Within DFT-LDA, TiCu$_{2}$Al [Fm$\bar{3}$m] (uniaxially strained by +1.5% along [110]) is found to have a mean atomic volume of 12.9 Å3/atom. Measurements on unstrained TiCu2Al (Fm-3m) find a volume of 13.66 Å³/atom (diffraction).

CsKAs [P63/mmc] was studied in r²SCAN+rVV10, where its mean atomic volume equals 37.2 Å3/atom.

MnCo$_{2}$Rh [F$\bar{4}$3m] was studied in r2SCAN meta-GGA, where its mean atomic volume equals 12.7 Å3/atom.

Within DFT (PBEsol), ferroelectric LiTaO3 [R3c] is found to have a mean atomic volume of 10.5 Å3/atom. When LiTaO3 (R3c) is measured, the volume is 10.56 Å³/atom (diffraction).

Within r2SCAN meta-GGA, ZnTiN$_{2}$ [I$\bar{4}$2d] is found to have a mean atomic volume of 11.9 Å3/atom.

Ti$_{7}$Bi [I4/mmm] ((110) biaxial strain, ε = +3%) was studied in MACE-MPA-0 (machine-learned potential), where its mean atomic volume equals 18.7 Å3/atom.

RbTlCu$_{2}$I$_{4}$ [I222] was studied in r²SCAN+rVV10, where its mean atomic volume equals 36.5 Å3/atom.

ordered Mg$_{0.75}$Hg$_{0.25}$O [Imm2] was studied in r2SCAN meta-GGA, where its mean atomic volume equals 12.5 Å3/atom.